[HSE06 with independent particles, at long wavelengths] RuSi7 in R-3, #148, wavelength: 193: long-wavelength refractive index (HSE06-IPA) = 4.75, static birefringence Δn (HSE06, IPA) = 0.042
[r²SCAN] Y2Al3 in Cmce, #64: CIELAB lightness L* = 77, colour parameter a* = 3, b* value = 1, colour coordinate C* (CIELAB) = 3
[r2SCAN+rVV10 with HSE06 band edges] rhombohedral InSe(0001) contacted by β-Ta2N(0001) (remark: this method failed a lab check: a barrier's change between two metals on one substrate): Schottky barrier height for electrons = 0.62 eV, Schottky barrier height for holes = 0.50 eV
[HISS] NaInO2 in R-3m, on the r2SCAN structure: calculated band gap = 4.54 eV [measured: band gap = 3.9 eV (powder)]
[r2SCAN+rVV10] Zr2SiAsSe2 in P-4m2: shear modulus of elasticity = 60.4 GPa, E = 153 GPa, Poisson's ratio (μ) = 0.27, D_calc = 6.48 g/cm³, B = 107 GPa, universal anisotropy = 0.64
[r²SCAN] MnCo4Al3 in Pmmm, #47 (remark: the magnetic order is undecided): magnetic moment per atom = 0.58 μ_B/atom
[r2SCAN+rVV10 with HSE06 band edges] hexagonal MoS2(0001) contacted by hexagonal MoN(11-20) (remark: this method failed a lab check: a barrier's change between two metals on one substrate): Schottky barrier height for electrons = 0.447 eV, Schottky barrier height for holes = 1.00 eV
[HSE06 + SOC] Cs2TeO3 (caesium tellurite) in P321, #150, electrons as charge carriers: thermopower S with 1e+18 carriers/cm³ at 300 K = -605 uV/K, thermopower S with 1e+19 carriers/cm³ at 300 K = -408 uV/K, thermopower S with 1e+20 carriers/cm³ at 300 K = -220 uV/K, thermopower S with 1e+21 carriers/cm³ at 300 K = -83 uV/K
[r²SCAN] Fr2KScF6 in Fm-3m, #225: shear modulus of elasticity = 18.4 GPa, E = 47.5 GPa, Poisson's ratio (μ) = 0.29, D_calc = 5.38 g/cm³, B = 37.2 GPa, universal anisotropy = 0.28
[HSE] chalcopyrite cadmium germanium diphosphide: calculated band gap = 1.67 eV [measured: band gap = 1.8 eV]
[r²SCAN] Sm3IrO7 in Pm (remark: has imaginary modes): maximum imaginary frequency in the phonon spectrum (given as negative) = -95 cm-1, maximum phonon frequency = 726 cm-1, highest longitudinal-optic mode frequency at the Brillouin zone centre = 726 cm-1
[GGA-PBEsol] wurtzite indium monoantimonide in P63mc, #186, uniaxially strained by +1.5% along [0001]: V/N = 34.9 A^3/atom [measured: unstrained InSb (F-43m): volume = 34.12 Å³/atom (diffraction)]